First-principles data

r²SCAN+rVV10 run on amorphous Ge35Te34S31 (at.%) (remark: a learned potential made the glass) finished: mass density ρm = 4.322 g/cm³, modulus of elasticity = 22.103 GPa, average number of nearest neighbors per atom = 2.707, average bond length d_avg = 2.459 Å, formation energy per atom (E_form) = -0.097 eV atom⁻¹
r2SCAN meta-GGA run on orthorhombic PdNiB (Fdd2) finished: atomic volume = 10.8 Å^3/atom
r2SCAN meta-GGA run on orthorhombic Pt6Mg5Sc (Cmmm) finished: orbital-resolved DOS at EF for Sc 3d (eV⁻¹ per Sc atom) = 0.41, orbital-resolved DOS at EF for Pt 5d (eV⁻¹ per Pt atom) = 0.10
r2SCAN meta-GGA run on Pd3CuBe2 (P4/mmm) finished: imaginary dielectric function ε2 (interband only) at 3 eV = 11, imaginary dielectric function ε2 (interband only) at 5 eV = 4.9
r2SCAN meta-GGA run on orthorhombic Al2Ba3Si2 (Immm) finished: second-order elastic constant C44 = 22.5 GPa, second-order elastic constant C55 = 12.4 GPa, second-order elastic constant C66 = 32.8 GPa
r²SCAN+U run on rhombohedral ScFeF6 (R-3), at a temperature of 300 K finished: κL = 4.5 W/mK, κ_lat without phonon-isotope scattering = 4.5 W/mK, lattice contribution to the thermal conductivity with 100 nm grains = 4.1 W/mK, lattice contribution to the thermal diffusivity = 1.8 mm²/s, CV per unit volume = 2.46 MJ/(m³ K), anharmonic phonon linewidth as a percentage of phonon frequency (weighted by heat capacity) = 3.3
r²SCAN+SOC run on Sr2MgSb2 (Cmc21) (remark: The undoped crystal's own electrons and holes change the coefficient by 10 μV/K or more up to 10¹⁸ per cm³ at 900 K, and the second set's often at heavier doping and lower temperature too. Those values hang on the gap, and on giving electrons and holes the same relaxation time. r2SCAN usually makes a gap too narrow. HSE06 gives these bands a gap of 1.17 eV) finished: a-axis Seebeck coefficient αa (undoped, T = 600 K) = -591 uV/K, a-axis Seebeck coefficient αa (undoped, T = 900 K) = -426 uV/K, Seebeck coefficient Sb of the undoped material at 900 K = 34 uV/K, thermoelectric power of the undoped crystal parallel to the c axis at 600 K = 128 uV/K, thermoelectric power of the undoped crystal parallel to the c axis at 900 K = 69 uV/K
r²SCAN+rVV10 with HSE06 band edges run on film of GdAlO3(110) on Al4CO4(110) (remark: 4f levels left out) finished: valence band offset (GdAlO3 relative to Al4CO4) = -1.61 eV, conduction band offset (GdAlO3 relative to Al4CO4) = 0.0213 eV
the bands' velocities (r²SCAN, with PBEsol's spin-orbit correction) run on orthorhombic Sn6PdBa2 (Amm2), spin-orbit: if heavy finished: r²SCAN intraband plasma frequency with spin-orbit coupling correction, if any = 3.99 eV
r2SCAN meta-GGA run on orthorhombic Ca2PF (Pmmn) finished: modulus of rigidity (G) = 35 GPa, modulus of elasticity = 87 GPa
PET-OMat-S (machine-learned potential) run on orthorhombic AgYSSe (Cmm2), +1.5% uniaxial deformation along [010] finished: atomic volume = 23.5 Å^3/atom
r2SCAN meta-GGA run on hexagonal In9Ni2Ba (P6/mmm) finished: magnitude of the Ni quadrupole coupling constant = 3.41 MHz, highest Ni NQR frequency = 1.70 MHz
r2SCAN meta-GGA run on orthorhombic CoCeSb3 (Pbcm) finished: net magnetic moment μ = 0.00 μ_B/atom
GGA-PBEsol run on Al2SbAs (P-3m1), 2 + 2 superlattice finished: bulk elastic modulus = 76 GPa
r2SCAN meta-GGA run on hexagonal InZrScN (P63mc) finished: net magnetic moment μ = 0.00 μ_B/atom
r2SCAN meta-GGA run on hexagonal NbRhBa2O6 (P63/mmc), at a temperature of 300 K finished: κL = 4.6 W/mK, κ_lat without phonon-isotope scattering = 4.7 W/mK, lattice contribution to the thermal conductivity with 100 nm grains = 3.2 W/mK, lattice contribution to the thermal diffusivity = 1.9 mm²/s, CV per unit volume = 2.42 MJ/(m³ K), anharmonic phonon linewidth as a percentage of phonon frequency (weighted by heat capacity) = 1.5
WC run on GeSi7 (P-4m2) finished: atomic volume = 20.4 Å^3/atom
r2SCAN meta-GGA run on hexagonal NaBC (P63/mmc) finished: formation energy = -0.12 eV atom⁻¹
r2SCAN meta-GGA run on Dy6Cu16Al7 (Fm-3m) finished: second-order elastic constant C11 = 186 GPa, second-order elastic constant C12 = 63.6 GPa, second-order elastic constant C44 = 60.4 GPa
GGA-PBE run on 1T-TiS2 finished: atomic volume = 22.2 Å^3/atom; vs lab value: volume 18.96 Å³/atom (diffraction)
GGA-PBEsol run on Pb2AlNbO6 (Pmm2) finished: formation energy = -2.20 eV atom⁻¹
r²SCAN+U run on rhombohedral Ti2NiMgO6 (R3) finished: ratio of bulk modulus to shear modulus = 2.02, longitudinal sound velocity vL = 8.39 km s⁻¹, sound velocity vT (shear mode) = 4.58 km s⁻¹, average sound velocity = 5.11 km s⁻¹, Debye temp. = 701 K, minimum lattice thermal conductivity = 2.1 W/mK
r²SCAN with HSE06 band edges run on Ni2Si/Si(001), with segregated Li (remark: this method failed its lab check) finished: barrier height ΦBn = 0.49 eV, barrier height ΦBp = 0.62 eV
r2SCAN meta-GGA run on Mg4TiN4 (P-1) finished: bulk elastic modulus = 132 GPa